Within r²SCAN+rVV10, C₅H₁₀N₂O [Cc, No. 9] is found to have a bulk over shear modulus of 2.72, a longitudinal sound speed of 3.77 km/s, a transverse sound speed of 1.87 km/s, a mean sound speed of 2.10 km/s, a Debye temperature of 306 K and a minimum lattice thermal conductivity of 1.0 W/(m K).
Within r²SCAN, AuMg₃Pt₂Y₃ [P6̄2m, No. 189] (remark: metallic, and in good metals electrons carry most of the heat) is found to have a bulk over shear modulus of 3.85, a longitudinal sound speed of 3.84 km/s, a transverse sound speed of 1.68 km/s, a mean sound speed of 1.90 km/s, a Debye temperature of 203 K and a minimum lattice thermal conductivity of 0.52 W/(m K).
Eu₂P₂Zn [Cmc2₁, No. 36] was studied in r²SCAN, where its bulk over shear modulus equals 1.75, its longitudinal sound speed equals 3.98 km/s, its transverse sound speed equals 2.26 km/s, its mean sound speed equals 2.52 km/s, its Debye temperature equals 262 K and its minimum lattice thermal conductivity equals 0.58 W/(m K).
Within r²SCAN, RuZr₂ [Cmcm, No. 63] (remark: metallic, and in good metals electrons carry most of the heat) is found to have a bulk over shear modulus of 2.09, a longitudinal sound speed of 5.27 km/s, a transverse sound speed of 2.85 km/s, a mean sound speed of 3.18 km/s, a Debye temperature of 354 K and a minimum lattice thermal conductivity of 0.85 W/(m K).
Within r²SCAN, Al₄Sc₄Y₅ [C2/m, No. 12] (remark: metallic, and in good metals electrons carry most of the heat) is found to have a bulk over shear modulus of 1.81, a longitudinal sound speed of 5.29 km/s, a transverse sound speed of 2.98 km/s, a mean sound speed of 3.32 km/s, a Debye temperature of 336 K and a minimum lattice thermal conductivity of 0.73 W/(m K).
Ba3SnO [Imma] was studied in r²SCAN+rVV10, where its bulk over shear modulus equals 1.58, its longitudinal sound speed equals 3.72 km/s, its transverse sound speed equals 2.18 km/s, its mean sound speed equals 2.41 km/s, its Debye temperature equals 226 K and its minimum lattice thermal conductivity equals 0.44 W/(m K).
CuGd₃S₇Sn [P6₃, No. 173] was studied in r²SCAN, where its bulk over shear modulus equals 2.10, its longitudinal sound speed equals 4.26 km/s, its transverse sound speed equals 2.30 km/s, its mean sound speed equals 2.57 km/s, its Debye temperature equals 273 K and its minimum lattice thermal conductivity equals 0.63 W/(m K).
Fe₂O₃Pr₂S₂ [I4/mmm, No. 139] was studied in r²SCAN, where its bulk over shear modulus equals 1.95, its longitudinal sound speed equals 5.27 km/s, its transverse sound speed equals 2.91 km/s, its mean sound speed equals 3.24 km/s, its Debye temperature equals 383 K and its minimum lattice thermal conductivity equals 0.97 W/(m K).
Within r²SCAN, B₂Ir₃Pu [P6/mmm, No. 191] (remark: metallic, and in good metals electrons carry most of the heat) is found to have a bulk over shear modulus of 1.80, a longitudinal sound speed of 5.13 km/s, a transverse sound speed of 2.90 km/s, a mean sound speed of 3.22 km/s, a Debye temperature of 403 K and a minimum lattice thermal conductivity of 1.1 W/(m K).
Bi8Se3 [R-3m] was studied in r²SCAN+rVV10 (remark: metallic, and in good metals electrons carry most of the heat), where its bulk over shear modulus equals 1.90, its longitudinal sound speed equals 2.66 km/s, its transverse sound speed equals 1.48 km/s, its mean sound speed equals 1.65 km/s, its Debye temperature equals 154 K and its minimum lattice thermal conductivity equals 0.31 W/(m K).
Within r²SCAN+U+rVV10, CrF₅ (chromium pentafluoride) [P2₁, No. 4] is found to have a bulk over shear modulus of 1.45, a longitudinal sound speed of 2.98 km/s, a transverse sound speed of 1.78 km/s, a mean sound speed of 1.97 km/s, a Debye temperature of 252 K and a minimum lattice thermal conductivity of 0.67 W/(m K).
shimazakiite-4O (calcium pyroborate) was studied in r²SCAN, where its bulk over shear modulus equals 2.20, its longitudinal sound speed equals 7.27 km/s, its transverse sound speed equals 3.87 km/s, its mean sound speed equals 4.32 km/s, its Debye temperature equals 562 K and its minimum lattice thermal conductivity equals 1.6 W/(m K).
In₆LaNi₃ [Pmmn, No. 59] was studied in r²SCAN (remark: metallic, and in good metals electrons carry most of the heat), where its bulk over shear modulus equals 1.92, its longitudinal sound speed equals 4.17 km/s, its transverse sound speed equals 2.31 km/s, its mean sound speed equals 2.58 km/s, its Debye temperature equals 282 K and its minimum lattice thermal conductivity equals 0.66 W/(m K).
Within r²SCAN, Al₄PtZn [I4₁/amd, No. 141] (remark: metallic, and in good metals electrons carry most of the heat) is found to have a bulk over shear modulus of 2.12, a longitudinal sound speed of 5.44 km/s, a transverse sound speed of 2.93 km/s, a mean sound speed of 3.27 km/s, a Debye temperature of 377 K and a minimum lattice thermal conductivity of 0.94 W/(m K).
Within r²SCAN, O₁₁PbTa₂V₂ [R3̄m, No. 166] is found to have a bulk over shear modulus of 2.56, a longitudinal sound speed of 5.29 km/s, a transverse sound speed of 2.68 km/s, a mean sound speed of 3.00 km/s, a Debye temperature of 362 K and a minimum lattice thermal conductivity of 0.97 W/(m K).
When Ag2BaSe4Sn (I222) is measured, the longitudinal speed of sound is 2736 m/s, the transverse speed of sound is 1444 m/s and the Debye temperature is 160 K (polycrystal, calorimetric, Cp/T against T^2). Within r²SCAN+rVV10, Ag₂BaSe₄Sn [Ama2, No. 40] is found to have a bulk over shear modulus of 2.41, a longitudinal sound speed of 3.28 km/s, a transverse sound speed of 1.70 km/s, a mean sound speed of 1.90 km/s, a Debye temperature of 185 K and a minimum lattice thermal conductivity of 0.40 W/(m K).
Ca₃NPd [Pm3̄m, No. 221] was studied in r²SCAN (remark: metallic, and in good metals electrons carry most of the heat), where its bulk over shear modulus equals 1.80, its longitudinal sound speed equals 5.34 km/s, its transverse sound speed equals 3.02 km/s, its mean sound speed equals 3.36 km/s, its Debye temperature equals 358 K and its minimum lattice thermal conductivity equals 0.81 W/(m K).
In the lab, Mn (P4132) shows a Debye temperature of 330 K (β, resistivity, from data between one third of the Debye temperature and the Debye temperature). In the lab, Mn (I-43m) shows a longitudinal speed of sound of 5.56 km/s (298 K). In the lab, Mn (complex cubic, I-43m) shows a transverse speed of sound of 3332 m/s (polycrystal). Mn (manganese) [P4₁32, No. 213] was studied in r²SCAN (remark: metallic, and in good metals electrons carry most of the heat), where its bulk over shear modulus equals 0.97, its longitudinal sound speed equals 5.05 km/s, its transverse sound speed equals 3.33 km/s, its mean sound speed equals 3.65 km/s, its Debye temperature equals 447 K and its minimum lattice thermal conductivity equals 1.1 W/(m K).
Within r²SCAN, AgF₂ (silver(II) fluoride) [I4/mcm, No. 140] is found to have a bulk over shear modulus of 3.49, a longitudinal sound speed of 3.88 km/s, a transverse sound speed of 1.77 km/s, a mean sound speed of 1.99 km/s, a Debye temperature of 247 K and a minimum lattice thermal conductivity of 0.72 W/(m K).
Within r²SCAN, Ag₂O₄P [P1̄, No. 2] is found to have a bulk over shear modulus of 3.03, a longitudinal sound speed of 4.08 km/s, a transverse sound speed of 1.96 km/s, a mean sound speed of 2.20 km/s, a Debye temperature of 275 K and a minimum lattice thermal conductivity of 0.78 W/(m K).
Fe₈GaNb₃ [P3m1, No. 156] was studied in r²SCAN (remark: metallic, and in good metals electrons carry most of the heat), where its bulk over shear modulus equals 1.97, its longitudinal sound speed equals 5.72 km/s, its transverse sound speed equals 3.15 km/s, its mean sound speed equals 3.51 km/s, its Debye temperature equals 440 K and its minimum lattice thermal conductivity equals 1.2 W/(m K).
Cl₄CrLi₂ [C2/m, No. 12] was studied in r²SCAN+U, where its bulk over shear modulus equals 1.61, its longitudinal sound speed equals 4.22 km/s, its transverse sound speed equals 2.46 km/s, its mean sound speed equals 2.73 km/s, its Debye temperature equals 300 K and its minimum lattice thermal conductivity equals 0.69 W/(m K).
Within r²SCAN, RuS₆Ti₃ [R3̄, No. 148] (remark: metallic, and in good metals electrons carry most of the heat) is found to have a bulk over shear modulus of 1.43, a longitudinal sound speed of 6.56 km/s, a transverse sound speed of 3.94 km/s, a mean sound speed of 4.36 km/s, a Debye temperature of 504 K and a minimum lattice thermal conductivity of 1.2 W/(m K).
Within r²SCAN+rVV10, Ba3GeI2 [Fddd] is found to have a bulk over shear modulus of 1.78, a longitudinal sound speed of 2.88 km/s, a transverse sound speed of 1.63 km/s, a mean sound speed of 1.82 km/s, a Debye temperature of 154 K and a minimum lattice thermal conductivity of 0.28 W/(m K).